Simulation summary

r2SCAN+rVV10 predicts that P-AuBr(001) grown on orthorhombic MoO3(100) has a separation work of 0.154 J/m2, a shortest nearest-neighbour distance across the interface of 2.99 angstrom and an interface dipole potential of -1.16 eV.
r2SCAN meta-GGA gives Sc3RuPd2Ga3 (space group P-62m) a CIELAB lightness of 74, a CIE 1976 a* coordinate of 1, a b* value of -3 and a C* value in CIELAB color space of 3.
Kwant, on bands from HSE06 with spin-orbit coupling predicts that tetragonal MgZnS2 (magnesium zinc sulfide) (space group No. 115) (remark: or more) has a zero-bias specific tunnel resistance of 5 log₁₀ of Ω cm².
DFT (PBEsol) gives tetragonal Mg2Sc2Au4B (magnesium scandium gold boride) (space group No. 139) a volume of 17.4 Å3/atom.
r2SCAN shifted to the HSE06 gap gives SrCd(SeO3)2 (space group P21/c) a nb(589 nm) of 1.81, a refractive index n for 589 nm light polarised almost normal to the a–b plane of 1.81 and an index of refraction at 7° to the a-axis for a wavelength of 589 nm of 1.83.
r2SCAN meta-GGA gives La3Ni4Ga4 (space group I-43m) a 5d-projected electron count per La site in the occupied bands of 2.3, a centre of gravity of the occupied La 5d states with respect to the Fermi energy of -2.40 eV, a 4f-projected electron count per La site in the occupied bands of 0.2, a centre of gravity of the occupied La 4f states with respect to the Fermi energy of -1.52 eV, a 3d-projected electron count per Ni site in the occupied bands of 8.8 and a centre of gravity of the occupied Ni 3d states with respect to the Fermi energy of -2.08 eV.
r2SCAN meta-GGA gives rhombohedral Ba2Pt6SiAs (space group No. 166) an ωp of 3.63 eV, a root mean square (RMS) electron velocity on the Fermi surface of 5.48 ×10⁵ m/s, an electrical resistivity times electron MFP of 21.8 ×10⁻¹⁶ Ω m², a lowest Drude plasma frequency of 2.27 eV, a max. plasma freq. of 4.14 eV and an electrical resistivity times electron mean free path (ρ·λ) for transport along the best axis of 16.9 ×10⁻¹⁶ Ω m².
r2SCAN meta-GGA predicts that the (001) surface plane of monoclinic intermetallic Y4Co4Ga (space group No. 12) (top layer YCo, then Y) has a surface formation energy of 1.30 J/m2.
r2SCAN+U+rVV10 gives monoclinic MnAl2I2Cl6 (space group No. 12) an Al quadrupolar coupling constant CQ (absolute value) of 6.67 MHz, an Al NQR frequency ν_NQR (highest line) of 1.96 MHz, an I-site Vzz of 42.8 ×10²¹ V/m², an electric field gradient asymmetry η at the iodine nucleus of 0.40, an I quadrupolar coupling constant CQ (absolute value) of 712 MHz and an I NQR frequency ν_NQR (highest line) of 207 MHz.
r2SCAN meta-GGA gives tetragonal copper(II) hexafluorozirconate (space group No. 139) a volume of 16.3 Å3/atom.
r2SCAN+U predicts that tetragonal SrLaNiO4 (strontium lanthanum nickel oxide) (space group No. 107) (remark: metallic, and in good metals electrons carry most of the heat) has a bulk/shear modulus ratio of 1.90, a speed of sound (longitudinal) of 6.26 km s⁻¹, a transverse sound velocity of 3.48 km s⁻¹, a Debye-averaged speed of sound of 3.88 km s⁻¹, a ΘD of 491 K and a minimum lattice thermal conductivity of 1.3 W/mK. Measurements on SrLaNiO4 (tetragonal K2NiF4 type, I4/mmm) find a Debye temperature of 405 K (ceramic, calorimetric, low-temperature specific heat below 16 K).
r2SCAN meta-GGA predicts that tetragonal NdNi2Sb2 (neodymium nickel antimonide) (space group No. 129) has a total DOS at the Fermi energy calculated with SOC of 0.41 per eV per atom.
evGW0@r2SCAN predicts that rhombohedral ScGaN2 (scandium gallium nitride) (space group No. 166) ([11-20] axis strained uniaxially by +1.6%) has a calculated band gap Eg of 2.76 eV.
r2SCAN meta-GGA gives Y6MoO12 (space group R-3) an average linear thermal expansion coefficient at 1000 K of 10.3 ppm/K and an average linear thermal expansion coefficient at 1300 K of 10.4 ppm/K.
MACE-MPA-0+D3(BJ) (machine-learned potential) gives AuAlS2 (space group P42/m) (remark: without LO-TO splitting) a highest optical phonon frequency at Γ of 468 cm⁻¹.
r2SCAN+D3(BJ) gives tetragonal Ti2Rh2BiAs (titanium rhodium bismuth arsenide) (space group No. 115) (remark: doubtful) a one-third of the trace of the high-frequency dielectric tensor of 18.64 and a long-wavelength refractive index n∞ averaged over polarisation directions of 4.318.